DFT results

Sc2CI2 in R-3m was studied in HSE06 hybrid DFT, where its theoretical electronic band gap equals 0.70 eV.

B₆O in R3̄m, no. 166 (-3% biaxial strain in (0001), no Poisson relaxation) was studied in LAK, where its theoretical electronic band gap equals 2.41 eV.

When CuCl (F-43m) is measured, the band gap is 3.4 eV (sphalerite, 4.2 K, direct). zincblende CuCl was studied in HSE06 hybrid DFT, where its theoretical electronic band gap equals 2.41 eV.

Within HSEsol, Cs2MgHgF6 in Fm-3m is found to have a theoretical electronic band gap of 5.09 eV.

sodium magnesium chloride (Na₂MgCl₄) in Pbam, no. 55 was studied in DD-RSH-CAM, where its theoretical electronic band gap equals 8.65 eV.

Measurements on Al0.5In0.5P (zincblende random alloy, F-43m) find a smallest direct gap of 2.6 eV (film, low-temperature optical absorption). ordered Al₀.₅In₀.₅P in P4̄m2, no. 115 was studied in GW (G0W0 from PBEsol), where its theoretical electronic band gap equals 2.05 eV.

copper chromium fluoride (CuCrF₆) in R3̄, no. 148 was studied in r2SCANh, where its theoretical electronic band gap equals 1.52 eV.

Within MS2, ordered Ge₀.₅Si₀.₅C in R3m, no. 160 (biaxially strained by +3% in the (0001) plane) is found to have a theoretical electronic band gap of 0.95 eV.